Simulation summary

Calculations on PdPb2 [Fm-3m] with DFT (r2SCAN) yield a share of sunlight that a flat surface absorbs of 20 %, a plasmonic quality −ε1/ε2 at 633 nm of 2.60, a reflectance at 633 nm of 86 %, a transmittance of daylight through a film 10 nm thick of 39 %, a contrast of the reflectance between polarisations at 633 nm of 0 points and a ratio of the second-greatest to the greatest of the three principal plasma energies of 1. With DFT (r2SCAN), we obtain for purple plague (AuAl2) [Fm-3m, no. 225] a width of the clear window above the lowest plasmon of 0.00 eV, a width of the hyperbolic range of photon energy of 0.00 eV and a least plasma energy over polarisations of 7.72 eV. With r2SCAN+rVV10, we obtain for RbScTiO4 [P21/m, no. 11] a volume of 15 Å³ per atom. Calculations on SrSn2As2 [R-3m, no. 166] with r2SCAN+rVV10 yield a density of 5.71 g/cm³, a cohesive energy of 3.60 eV/atom and a states at Fermi level of 0.18 per eV per atom. In experiments on PtGe2 (Pnnm), the volume is 17.39 Å³/atom (diffraction). Calculations on platinum digermanide [Fm-3m, no. 225] with DFT (r2SCAN) yield a volume of 18 Å³ per atom. Calculations on ZrMoNb2N4 [P-6m2, no. 187] with DFT (r2SCAN) yield a volume of 11 Å³ per atom. With GFN1-xTB (tight binding), we obtain for B3N2As [I-4m2, no. 119] a volume of 8 Å³ per atom. In the lab, BAs (zincblende, F-43m) shows a thermal conductivity of 1000 W/(m K) (single crystal, grown by chemical vapor transport). In the lab, unstrained BAs (F-43m) shows a thermal conductivity of 1320 W/(m K) (295 K). In the lab, unstrained BAs (zincblende, F-43m) shows a thermal conductivity of 1180 W/(m K) (single crystal, 298 K, isotopically pure 11B, highest of many spots, time-domain thermoreflectance). Calculations on cubic BAs [F-43m] (+2.4% uniaxial strain along [111]) with PET-MAD-S 1.6 (machine-learned potential) yield a lowest optical phonon at the zone centre (negative if imaginary) of 646.8 cm⁻¹, a mean lattice thermal conductivity at 300 K of 1123 W/(m K), a lattice thermal conductivity across the c axis at 300 K of 1132 W/(m K), a lattice thermal conductivity along the c axis at 300 K of 1106 W/(m K) and a mean lattice thermal conductivity at 300 K with a single isotope of each element of 1283 W/(m K). With r2SCAN+U+rVV10, we obtain for Na2CrO3 [Fddd, no. 70] a formation energy of -2.0 eV per atom. With DFT-PBE, we obtain for LuNiB4 [Cmmm] a formation energy of -0.5 eV per atom. Calculations on La3Mn2I [P-62m, no. 189] with DFT-PBE yield a calculated band gap of 0.0 eV. With DFT (r2SCAN), we obtain for LiSiAsSe [P3m1, no. 156] a density of 3.58 g/cm³ and a cohesive energy of 3.54 eV/atom.